{"compound": "LiGaSe2", "space_group": "I-42d", "system": "(110) surface, 8.3 Å film", "measured": "bulk LiGaSe2 (I-42d): band gap 3.4 eV (powder, optical band gap)", "method": "HSE06@PBE", "calculated smallest direct gap [eV]": 3.358}
{"compound": "K2AsF5", "space_group": "Cmcm, No. 63", "method": "r²SCAN", "depth of the self-trapped hole's level [eV]": 3.85, "hole self-trapping energy [eV]": 1.79}
{"compound": "Th5O6Se4", "space_group": "I4/mmm", "method": "HSE06", "calculated band gap [eV]": 1.77}
{"compound": "FeHf2Te", "space_group": "P6_3/mmc, No. 194", "method": "r²SCAN", "formation energy [eV per atom]": -0.23}
{"compound": "SnGe3", "space_group": "P63mc", "system": "neutral Sn interstitial, 32-atom cell, Sn-rich", "method": "revPBE", "remark": "doubtful: it includes the strain energy of another functional's geometry", "formation energy [eV]": 2.95}
{"compound": "B1 BaSe", "system": "-0.75% biaxial strain in the (001) plane", "method": "MS2", "energy relative to the unstrained cell [meV/atom]": 1.340, "mean in-plane stress, positive in tension [GPa]": -0.772}
{"compound": "Mg8Pb3Ge", "space_group": "Pm-3m", "method": "GGA-PBEsol", "density [g/cm³]": 4.884, "mean distance to the nearest neighbour [Å]": 2.857, "lattice constant a [Å]": 6.710, "mean distance from Pb to its 8 nearest neighbours [Å]": 2.931, "mean distance from Ge to its 8 nearest neighbours [Å]": 2.832}
{"compound": "half-Heusler RhTiSb", "method": "r2SCAN+rVV10", "static dielectric constant": 25.4}